First-principles data

[DFT-PBEsol] Y2CuAu (Fm-3m): softest optical mode frequency at q = 0 (negative if unstable) = 60.87 cm-1, linear CTE α_avg (300 K) = 12.80 ppm/K, thermodynamic Grüneisen parameter γth at 300 K = 1.754, heat capacity at constant pressure (300 K) = 101.40 J/(mol K), S(298.15 K) = 188.16 J/(mol K)
[DFT (r2SCAN)] Zr4AuC3 (P63/mmc): energy above the ground-state hull = 10 meV per atom, cohesive energy (E_coh) = 7.04 eV/atom, DOS at the Fermi level = 0.42 per eV per atom, Sommerfeld constant without mass enhancement = 7.92 mJ/(mol K²), crystal density = 8.25 g cm⁻³, formation enthalpy with spin-orbit coupling = -0.916 eV/atom
[PBEsol+DMFT] W2CoPt4Cu (P4/mmm): γel = 35.232 mJ/(mol K²)
[PBEsol+DMFT] gamma′-trinickel aluminide (Ni3Al), +0.8% biaxial strain in the (001) plane: γel = 21.640 mJ/(mol K²) [measured: unstrained Ni3Al (Cu3Au type, Pm-3m): Sommerfeld coefficient = 10.74 ×10⁻⁴ k_B/K per atom (zero field, fit with spin-fluctuation term, low-temperature heat capacity)]
[DFT (r2SCAN)] ErIr3B2 (P6/mmm) (remark: 4f levels left out): energy above the ground-state hull = 5 meV per atom, DOS at the Fermi level = 0.28 per eV per atom, Sommerfeld constant without mass enhancement = 3.90 mJ/(mol K²), crystal density = 16.01 g cm⁻³, formation enthalpy with spin-orbit coupling = -0.751 eV/atom [measured: ErIr3B2 (C2/m): density = 16.16 g/cm³ (calculated from unit cell, X-ray diffraction)]
[PBEsol+DMFT] TaCoTe2 (P21/c), at 6 GPa: γel = 7.392 mJ/(mol K²)
[PBEsol+DMFT] BaSr2RuSb2O6 (P3m1), +1% biaxial strain in the (0001) plane: γel = 8.26 mJ/(mol K²)
[DFT (r2SCAN)] FePd5 (P-62m): vibrational entropy S_vib at T = 50 K = 21.0 J/(mol K), vibrational entropy S_vib at T = 100 K = 74.4 J/(mol K), vibrational entropy S_vib at T = 200 K = 159.6 J/(mol K), vibrational entropy S_vib at T = 298 K = 215.4 J/(mol K), vibrational entropy S_vib at T = 600 K = 318.0 J/(mol K), vibrational entropy S_vib at T = 1000 K = 393.6 J/(mol K)
[DFT (r2SCAN)] Zr4C2BiAs (P-6m2): energy above the ground-state hull = 37 meV per atom, cohesive energy (E_coh) = 6.35 eV/atom, DOS at the Fermi level = 0.48 per eV per atom, Sommerfeld constant without mass enhancement = 8.96 mJ/(mol K²), crystal density = 7.92 g cm⁻³, formation enthalpy with spin-orbit coupling = -0.946 eV/atom
[DFT (r2SCAN)] MnNi6Cu5 (P2/m): energy above the ground-state hull = 84 meV per atom, cohesive energy (E_coh) = 4.20 eV/atom, DOS at the Fermi level = 0.77 per eV per atom, Sommerfeld constant without mass enhancement = 21.8 mJ/(mol K²), crystal density = 9.05 g cm⁻³
[PBEsol+DMFT] MoCo3 (Pmmn): γel = 24.124 mJ/(mol K²)
[r2SCAN+U] Ag2FeF5 (Immm): CV,m at 50 K = 56.8 J/(mol K), CV,m at 100 K = 107.2 J/(mol K), CV,m at 200 K = 156.8 J/(mol K), CV,m at 298 K = 176.8 J/(mol K), CV,m at 600 K = 192.8 J/(mol K), CV,m at 1000 K = 196.8 J/(mol K)
[r2SCAN+rVV10] TaPdTe2 (P21/c): energy above the ground-state hull = 51 meV per atom, cohesive energy (E_coh) = 4.84 eV/atom, DOS at the Fermi level = 0.33 per eV per atom, Sommerfeld constant without mass enhancement = 3.12 mJ/(mol K²), crystal density = 9.22 g cm⁻³, formation enthalpy with spin-orbit coupling = -0.392 eV/atom
[DFT (r2SCAN)] PtNiAl2 (Fm-3m): softest optical mode frequency at q = 0 (negative if unstable) = 126.2 cm-1, linear CTE α_avg (300 K) = 11.72 ppm/K, thermodynamic Grüneisen parameter γth at 300 K = 2.347, heat capacity at constant pressure (300 K) = 94.12 J/(mol K), S(298.15 K) = 124.04 J/(mol K)
[r2SCAN+rVV10] AgMnSnTe3 (P21/m): energy above the ground-state hull = 87 meV per atom, cohesive energy (E_coh) = 3.18 eV/atom, DOS at the Fermi level = 0.25 per eV per atom, Sommerfeld constant without mass enhancement = 3.48 mJ/(mol K²), crystal density = 6.69 g cm⁻³, formation enthalpy with spin-orbit coupling = -0.234 eV/atom
[PBEsol+DMFT] Ti3Co2Ga3(10-10) (P-62m), 5.7 Å film: γel = 19.512 mJ/(mol K²)
[r2SCAN+rVV10] Sn4SbSe7 (Cm): energy above the ground-state hull = 39 meV per atom, cohesive energy (E_coh) = 3.35 eV/atom, DOS at the Fermi level = 0.29 per eV per atom, Sommerfeld constant without mass enhancement = 8.3 mJ/(mol K²), crystal density = 5.90 g cm⁻³, formation enthalpy with spin-orbit coupling = -0.379 eV/atom
[PBEsol+DMFT] Mg3TiRh4 (P4/mmm): γel = 8.056 mJ/(mol K²)
[DFT (r2SCAN)] Mn2CrGeS6 (R3): energy above the ground-state hull = 130 meV per atom, cohesive energy (E_coh) = 3.88 eV/atom, DOS at the Fermi level = 0.25 per eV per atom, Sommerfeld constant without mass enhancement = 5.9 mJ/(mol K²), crystal density = 3.93 g cm⁻³
[PBEsol+DMFT] MnCo2(010) (Cmcm), 6.3 Å film: γel = 31.95 mJ/(mol K²)
[PBEsol+DMFT] MoVS4 (P-6m2): γel = 12.444 mJ/(mol K²)
[r2SCAN+rVV10] Nb2PdSe2S4 (C2/m): energy above the ground-state hull = 15 meV per atom, cohesive energy (E_coh) = 4.88 eV/atom, DOS at the Fermi level = 0.14 per eV per atom, Sommerfeld constant without mass enhancement = 3.06 mJ/(mol K²), crystal density = 5.17 g cm⁻³
[DFT (r2SCAN)] MgZrRhZn (F-43m): energy above the ground-state hull = 70 meV per atom, cohesive energy (E_coh) = 4.07 eV/atom, DOS at the Fermi level = 0.62 per eV per atom, Sommerfeld constant without mass enhancement = 5.84 mJ/(mol K²), crystal density = 7.00 g cm⁻³
[DFT (r2SCAN)] NiPSe (P21/c): energy above the ground-state hull = 49 meV per atom, cohesive energy (E_coh) = 3.85 eV/atom, DOS at the Fermi level = 0.52 per eV per atom, Sommerfeld constant without mass enhancement = 3.66 mJ/(mol K²), crystal density = 5.86 g cm⁻³
[DFT (r2SCAN)] Ba2Mg16Al (R3m): energy above the ground-state hull = 14 meV per atom, cohesive energy (E_coh) = 1.91 eV/atom, DOS at the Fermi level = 0.47 per eV per atom, Sommerfeld constant without mass enhancement = 20.9 mJ/(mol K²), crystal density = 2.31 g cm⁻³
[DFT (r2SCAN)] hexagonal Y2O2S (P-3m1): CV,m at 50 K = 13.5 J/(mol K), CV,m at 100 K = 46.0 J/(mol K), CV,m at 200 K = 87.5 J/(mol K), CV,m at 298 K = 104.5 J/(mol K), CV,m at 600 K = 119.0 J/(mol K), CV,m at 1000 K = 122.5 J/(mol K)
[DFT (r2SCAN)] cubic nickel diphosphide (NiP2): softest optical mode frequency at q = 0 (negative if unstable) = 170.6 cm-1, linear CTE α_avg (300 K) = 7.153 ppm/K, thermodynamic Grüneisen parameter γth at 300 K = 1.314, heat capacity at constant pressure (300 K) = 62.31 J/(mol K), S(298.15 K) = 55.98 J/(mol K) [measured: heat capacity = 66.96 J/(mol K) (cubic pyrite type, ceramic, 303.64 K, calorimetry with 4He cooling); NiP2 (C2/c): standard entropy = 73.3 J/(mol K) (298 K)]
[DFT (r2SCAN)] SrCaPd2 (P4/mmm): energy above the ground-state hull = 49 meV per atom, cohesive energy (E_coh) = 3.61 eV/atom, DOS at the Fermi level = 0.34 per eV per atom, Sommerfeld constant without mass enhancement = 3.24 mJ/(mol K²), crystal density = 6.03 g cm⁻³
[r2SCAN+rVV10] La4BiPTe2 (P2/m): energy above the ground-state hull = 32 meV per atom, cohesive energy (E_coh) = 5.23 eV/atom, DOS at the Fermi level = 0.47 per eV per atom, Sommerfeld constant without mass enhancement = 8.88 mJ/(mol K²), crystal density = 6.63 g cm⁻³, formation enthalpy with spin-orbit coupling = -1.718 eV/atom
[DFT (r2SCAN)] La5PtCu2 (I4/mcm): energy above the ground-state hull = 59 meV per atom, cohesive energy (E_coh) = 4.52 eV/atom, DOS at the Fermi level = 0.79 per eV per atom, Sommerfeld constant without mass enhancement = 14.96 mJ/(mol K²), crystal density = 7.67 g cm⁻³, formation enthalpy with spin-orbit coupling = -0.372 eV/atom
[PBEsol+DMFT] Mo (Fddd): γel = 1.796 mJ/(mol K²) [measured: Mo (Im-3m): Sommerfeld coefficient = 1.84 mJ/(mol K²)]
[PET-MAD, harmonic, on a structure that the potential relaxed and DFT didn't] LaHf3As4 (P63/mmc): upper-to-lower edge frequency ratio of the lowest phonon band gap (machine-learning potential, 1 if no gap) = 1.2, zero-point energy from a machine-learned potential = 26.2 meV per atom, vibrational entropy at 298 K from a machine-learning potential = 300.8 J/(mol K)